Al3Ni5 (No. 229) | r2SCAN meta-GGA | volume: 11 Å³ per atom
C14H12O8S4 (No. 2), under 3 GPa | r²SCAN+D4 | volume: 9 Å³ per atom [expt.: C14H12O8S4 (P-1) at ambient pressure: volume = 11.43 Å³/atom (100 K, diffraction)]
cotunnite-type Cl2Sn (No. 62) | DFT-LDA | volume: 24 Å³ per atom [expt.: volume = 26.49 Å³/atom (diffraction)]
Br6Na2Pu (No. 58) | r²SCAN+U | volume: 34 Å³ per atom
hexagonal Laves phase Fe2Hf | r2SCAN meta-GGA | volume: 15 Å³ per atom
CrCu2Se4 (No. 111) | r²SCAN+rVV10 | volume: 22 Å³ per atom
CN3TiV3 (No. 221) | DFT (PBEsol) | volume: 9 Å³ per atom
TiS (P-6m2), at 16 GPa | HSE06 hybrid DFT | volume: 13 Å³ per atom [expt.: TiS (R-3m) at ambient pressure: volume = 14.86 Å³/atom (diffraction)]
O3Sc2Y (No. 164) | MACE-MPA-0 (machine-learned potential) | volume: 12 Å³ per atom
GePdTi (No. 62) | r2SCAN meta-GGA | volume: 15 Å³ per atom [expt.: GePdTi (P-62m): volume = 15.52 Å³/atom (293 K, diffraction)]
Rb2NaAlCl6 (Fm-3m) | r²SCAN+rVV10 | volume: 25 Å³ per atom
CaHgO2 (No. 166) | PET-OMAD-S (machine-learned potential) | volume: 17 Å³ per atom
CdZn2Zr (No. 123) | DFT (PBEsol) | volume: 17 Å³ per atom
Ge2Si2TiW (No. 5) | r2SCAN meta-GGA | volume: 15 Å³ per atom
Cu2La2Si3 (No. 63) | r2SCAN meta-GGA | volume: 20 Å³ per atom
CuNbRh2 (No. 123) | OFR2 | volume: 14 Å³ per atom
KTlCrO4 (Cmcm) | r2SCAN meta-GGA | volume: 18 Å³ per atom
CdGe2K2O6 (No. 20) | r2SCAN meta-GGA | volume: 17 Å³ per atom
AcCs3Se6Sm2 (No. 12) | r²SCAN+rVV10 | volume: 35 Å³ per atom
Au2CdGeS4 (No. 31), -1.6% (100) biaxial strain | DFT (PBEsol) | volume: 22 Å³ per atom
NaLiOsCl6 (P-31c) | r2SCAN meta-GGA | volume: 23 Å³ per atom
Sr2Ca17 (R-3m) | r2SCAN meta-GGA | volume: 47 Å³ per atom
AtBr5Tl6 (No. 12) | r²SCAN+rVV10 | volume: 37 Å³ per atom
CuFr2O2 (No. 139) | r²SCAN+rVV10 | volume: 27 Å³ per atom
AsNiO2 (No. 1) | r²SCAN+U | volume: 13 Å³ per atom
B4F25Mg2Sb3 (No. 143) | r²SCAN+rVV10 | volume: 13 Å³ per atom
Al2Cu5Pt (No. 55) | r2SCAN meta-GGA | volume: 13 Å³ per atom
LiTaCl6 (P-31m) | r²SCAN+rVV10 | volume: 25 Å³ per atom
Sc4TeY3 (No. 65) | r2SCAN meta-GGA | volume: 30 Å³ per atom
Cs2GeTe3 (No. 12) | HSE06 hybrid DFT | volume: 48 Å³ per atom
BiCuIn (No. 216) | r2SCAN meta-GGA | volume: 24 Å³ per atom
NaCd2InS4 (Pmm2) | SevenNet-l3i5 (machine-learned potential) | volume: 27 Å³ per atom